We ran r2SCAN meta-GGA on η-Cu2OTi4 and found that its calculated E_gap is 0.0 eV. When B2 MnRh is calculated with r2SCAN meta-GGA, the R(450 nm) is 55 %, the R(550 nm) is 58 %, the R(633 nm) is 60 % and the R(650 nm) is 60 %. When Ag2CaIn (space group Fm-3m) (external pressure of 4.5 GPa) is calculated with N12-SX, the calculated E_gap is 0.0 eV. When La3SbO4Cl4 (space group Pmm2) is calculated with r2SCAN meta-GGA, the upper limit of the phonon spectrum is 561 cm^-1, the highest LO phonon frequency at Γ is 561 cm^-1, the mean phonon frequency is 224 cm^-1, the TD derived from the average phonon frequency is 430 K, the largest frequency gap in the phonon band structure is 19 cm^-1 and the ZPE is 41.7 meV atom⁻¹. We ran r2SCAN+rVV10 on PaS6Sn2Tl2 (space group C2/m) and found that its bare Drude plasma energy is 1.80 eV, its unscreened plasma energy (minimum over polarisation directions) is 0.78 eV, its ħω of the lowest plasmon is 0.88 eV, its transparency window width above the plasmon energy is 0.37 eV, its solar absorptance αs (opaque) is 71 % and its luminous transmittance of a 10 nm thick film is 63 %. When mobile electrons in cubic hafnium pyrovanadate (space group Pa-3) is calculated with HSE06 with spin–orbit coupling, the max. power factor/τ (T = 300 K) is 11 ×10¹⁰ W/(m K² s), the max. power factor/τ (T = 600 K) is 28 ×10¹⁰ W/(m K² s) and the max. power factor/τ (T = 900 K) is 39 ×10¹⁰ W/(m K² s). We ran r2SCAN meta-GGA on As4Hf2ScY (space group P2/m) and found that its 4d orbital population per Y atom (occupied states) is 2.2, its 3d orbital population per Sc atom (occupied states) is 1.8, its Sc 3d-band center vs. EF (occupied states) is -3.02 eV, its 5d orbital population per Hf atom (occupied states) is 2.9, its 4s orbital population per As atom (occupied states) is 1.5 and its As 4s-band center vs. EF (occupied states) is -11.77 eV. When Zr vacancy in CuInZrSe3 (space group Cmcm) (in the growth that favours it most) is calculated with r2SCAN with HSE06 band edges, the defect formation energy of the 0 charge state for EF at the valence band edge is 2.62 eV, the defect formation energy of the -1 charge state for EF at the valence band edge is 2.62 eV, the defect formation energy of the -2 charge state for EF at the valence band edge is 2.63 eV, the defect formation energy of the -3 charge state for EF at the valence band edge is 2.64 eV and the defect formation energy of the -4 charge state for EF at the valence band edge is 2.66 eV. When Heusler Ni2ZrIn (space group Fm-3m) is calculated with r2SCAN meta-GGA, the atomic volume is 15 A^3/atom. We ran r2SCAN+SOC on Cu2Sr2Zn (space group Immm) (remark: doubtful: it includes the strain energy of another functional's geometry) and found that its formation energy per atom is -0.1 eV/atom. When HgLa2S4 (space group C2/m) is calculated with r2SCAN+rVV10, the E(VB) − E(VB−1) is 0.07 eV. We ran r2SCAN with spin–orbit coupling on holes in Sr3AlAs3 (space group Cmce) (remark: The undoped crystal's own electrons and holes change the coefficient by 10 μV/K or more up to 10¹⁸ per cm³ at 900 K, and the second set's often at heavier doping and lower temperature too. Those values hang on the gap, and on giving electrons and holes the same relaxation time. r2SCAN usually makes a gap too narrow. HSE06 gives these bands a gap of 1.52 eV) and found that its max. power factor/τ (T = 300 K) is 6.2 ×10¹⁰ W/(m K² s), its max. power factor/τ (T = 600 K) is 15 ×10¹⁰ W/(m K² s) and its max. power factor/τ (T = 900 K) is 20 ×10¹⁰ W/(m K² s). When hole transport in BaMgO8Se2 (space group R-3) is calculated with HSE06 with spin–orbit coupling (remark: The holes are so heavy that they may hop rather than move in bands, which the calculation assumes), the max. power factor/τ (T = 300 K) is 12 ×10¹⁰ W/(m K² s), the max. power factor/τ (T = 600 K) is 18 ×10¹⁰ W/(m K² s) and the max. power factor/τ (T = 900 K) is 18 ×10¹⁰ W/(m K² s). We ran r2SCAN meta-GGA on the (201) surface plane of B10CoY2 (space group Pbam) (terminated by 2 B, with B beneath) and found that its surface energy per unit area is 1.9 J/m^2. We ran HSE06 hybrid DFT on NdCrO4 (space group I41/amd) (remark: 4f moments left out) and found that its net magnetic moment μ is 0.0 Bohr magnetons per atom. When PbSi9C2 (space group P3m1) is calculated with r2SCAN+rVV10, the formation energy per atom is 0.7 eV/atom. We ran HSE06 hybrid DFT on AgFeHg2Te4 (space group I-42m) and found that its calculated minimum direct band gap is 0.85 eV. We ran r2SCAN+rVV10 with HSE06 band edges on a cobalt-for-magnesium substitution (Co_Mg) in ordered Mg0.5Cd0.5Te (space group Pmc21) (optimal growth conditions for forming the defect) and found that its defect formation energy of the +2 charge state for EF at the valence band edge is 1.09 eV, its defect formation energy of the +1 charge state for EF at the valence band edge is 0.57 eV, its defect formation energy of the 0 charge state for EF at the valence band edge is 0.54 eV and its defect formation energy of the -1 charge state for EF at the valence band edge is 2.42 eV. When ScZnZr (space group Cmcm) is calculated with r2SCAN meta-GGA, the principal EFG component Vzz at the Sc site is -0.62 ×10²¹ V/m², the Sc-site field-gradient asymmetry parameter is 0.44, the magnitude of the Sc quadrupole coupling constant is 3.29 MHz, the highest zero-field quadrupole resonance frequency of the Sc nuclei is 0.692 MHz, the principal EFG component Vzz at the Zr site is -2.91 ×10²¹ V/m² and the Zr-site field-gradient asymmetry parameter is 0.00. We ran r2SCAN meta-GGA on L12 AlZr3 and found that its L* value is 80, its CIELAB a* is -4, its yellowness (b*) is -1 and its CIELAB chroma is 4. When Sr2CuMnO3Se (space group P4/nmm) is calculated with HSE06 hybrid DFT, the largest atomic spin magnetic moment is 3.707 μ_B. In experiments on it, the ordered moment is 3.76 μB (for Mn, neutron powder diffraction). We ran r2SCAN with HSE06 band edges on a missing phosphorus atom (v_P) in ordered BeSiAs1.5P0.5 (space group C2) and found that its ε(+1/0) − Ev is 0.95 eV, its Ec − ε(+1/0) is 0.66 eV, its ε(0/−1) − Ev is 1.49 eV and its Ec − ε(0/−1) is 0.11 eV. When Ba4OP2 (space group Cmce) is calculated with r2SCAN+rVV10, the electron effective mass along the a axis is 0.33 m_0, the electron effective mass along the c axis is 0.35 m_0 and the electron effective mass along b is 1.7 m_0. When CsHgScCl6 (space group P312) is calculated with HSE06 hybrid DFT, the bulk modulus B is 15 GPa. When Cs2I6SnSr (space group P21/m) is calculated with r2SCAN meta-GGA, the formation energy per atom is -1.5 eV/atom. We ran HSE06 hybrid DFT on Na2NiO4Zn (space group P4122) and found that its calculated minimum direct band gap is 2.58 eV. We ran r2SCAN meta-GGA on the BePd–Ga2AsSb (001) interface and found that its specific interfacial energy is 0.70 J/m^2. When BaCrO6Te (space group C2) is calculated with r2SCAN meta-GGA, the 5p orbital population per Ba atom (occupied states) is 5.9, the occupied Ba 5p band centre relative to the VBM is -10.93 eV, the 3d orbital population per Cr atom (occupied states) is 3.9, the occupied Cr 3d band centre relative to the VBM is -2.87 eV, the 5s orbital population per Te atom (occupied states) is 0.7 and the occupied Te 5s band centre relative to the VBM is -9.72 eV. We ran DFT (PBEsol) on WZr4 (space group I4/m) (remark: without LO-TO splitting) and found that its maximum zone-center phonon frequency (no LO-TO splitting) is 191 cm^-1. When neutral interstitial potassium (K_i) in potassium dichloroiodate (space group C2/c) (32-atom supercell, elemental reference states) is calculated with WC (remark: doubtful: it includes the strain energy of another functional's geometry), the defect formation energy is -2.1 eV. When the (010) surface plane of Ag3Al2Au8 (space group Cmmm) (thickness t = 22.4 Å) is calculated with HSE12, the E_vac − EF is 4.3 eV. We ran r2SCAN+rVV10 on TiAl(101) on TeO2(100) (paratellurite structure) (remark: the interface didn't stay intact; this method failed its lab check) and found that its interfacial cleavage energy is 4.40 J/m^2, its work of adhesion (capped at twice the metal surface energy) is 4.09 J/m^2 and its Young contact angle θY is 0 deg.